Simulation summary

Within HSE06, a slab cut parallel to the (100) plane of Na4InBr5 (parent-cubic {310} orientation, with a thickness of about 14 Å) is found to have a computed band gap of 2.77 eV.

Within HSE06, Ba2MnMoO6 [R-3m, No. 166] is found to have a computed band gap of 1.90 eV.

HfZr2S6 [P-31m, No. 162] was studied in HSEsol, where its computed band gap equals 1.62 eV.

Fe2MoO4 [C2/m] was studied in HSE06, where its computed band gap equals 1.75 eV.

Within r2SCAN+rVV10, BaIn2ThCl8 [Pmmm, No. 47] is found to have a computed band gap of 2.60 eV.

Within r2SCAN, Ce3PuN6 [P-1, No. 2] is found to have a computed band gap of 0.69 eV.

Within HSE06, KClO2 [Cmcm, No. 63] is found to have a computed band gap of 3.97 eV.

Within TASK, SrMg2SnGe [I4mm, No. 107] (superlattice with a 1 + 1 repeat) is found to have a computed band gap of 0.00 eV.

In the lab, unstrained SiC (2H, P63mc) shows a band gap of 3.3 eV (indirect). Within HSE06, 2H-SiC (sheared by +1.2% between the [11-20] and [1-100] axes) is found to have a computed band gap of 3.19 eV.

As measured, HfSe2 (P-3m1) has a band gap of 1.13 eV (n-type). HfSe2 [R-3m, No. 166] ((0001) in-plane biaxial strain of -3%) was studied in r2SCAN+rVV10, where its computed band gap equals 0.26 eV.

Sr2CoF6 [P21/c, No. 14] was studied in r2SCAN+U, where its computed band gap equals 3.91 eV.

Within vdW-DF3-opt2, Mg4Cu4As3P [I4mm, No. 107] is found to have a computed band gap of 0.00 eV.

BiPoBr [P3m1] was studied in HSE06, where its computed band gap equals 1.17 eV.

FePd2Al3 [P-3m1, No. 164] was studied in PBEsol+DMFT (remark: not the ground state), where its computed band gap equals 0.00 eV.

Zr3Ir2RhGa3 [P-62m, No. 189] was studied in PBEsol+DMFT, where its computed band gap equals 0.00 eV.

Experimentally, MgZn2O3 (alloy, P63mc) has a band gap of 3.99 eV (film, optical transmission). Within HSE06, MgZn2O3 (110) [C2221, No. 20] (8.6 Å thick film) is found to have a computed band gap of 2.89 eV.